DFT results

Task: estimate the DFT (PBE) result for Cs2 Sb1 in Pnma (remark: it relaxed far from the starting structure).
Answer: average volume per atom 51.3 Å³/atom
In experiments on it, the volume is 46.27 Å³/atom (diffraction).

Task: estimate the DFT (r2SCAN) result for KBaGaF6 in P312.
Answer: energy above the convex hull 72 meV per atom, cohesive energy per atom 4.58 eV/atom and mass per unit volume 3.76 g/cm3

Q: What does r²SCAN+rVV10 give for the Cu3Au-type NbIr$_3$ (100)/bcc Cs (100) interface?
A: The ideal work of separation is 1.51 J/m2, the shortest nearest-neighbour distance across the interface is 3.03 Å and the contact potential difference is 3.02 eV.

Q: What does SevenNet-0 (machine-learned potential) give for Ag3 Cu4 Rh1 in P2/m?
A: The formation energy from the elements is 0.17 eV/atom.

Q: What does DFT (r2SCAN) give for Ca3 O12 Sn4 Sr1 in Pm?
A: The energy above the convex hull is 8 meV per atom, the cohesive energy per atom is 5.25 eV/atom, the mass per unit volume is 5.76 g/cm3 and the DFT+SOC formation energy is -2.482 eV/atom.

Q: What does DFT (r2SCAN) give for Ga4 La3 Si6 in P-3m1?
A: The imaginary part of the dielectric constant due to interband transitions at 0.5 eV is 58, the imaginary part of the dielectric constant due to interband transitions at 0.75 eV is 35, the imaginary part of the dielectric constant due to interband transitions at 1 eV is 26, the imaginary part of the dielectric constant due to interband transitions at 1.25 eV is 23, the imaginary part of the dielectric constant due to interband transitions at 1.5 eV is 26 and the imaginary part of the dielectric constant due to interband transitions at 2 eV is 18.

Task: estimate the r²SCAN+rVV10 and r²SCAN result for Ag2 Ge1 S2 Te1 in Imm2.
Answer: electron–LO-phonon coupling constant α$_e$ 0.231, polaron binding energy for electrons 5.1 meV, electron polaron effective mass 0.11 m_0, dimensionless Fröhlich hole–phonon coupling constant 0.444, polaron binding energy E$_p$ (holes) 9.5 meV and ⟨ħω_LO⟩ 23 meV

Q: What does r²SCAN+U give for Br6 Ce1 Mg1 Tl1 in P-31c?
A: The energy separation to the next valence band of the same spin is 0.00 eV and the absolute energy difference between the majority- and minority-spin VBMs is 0.77 eV.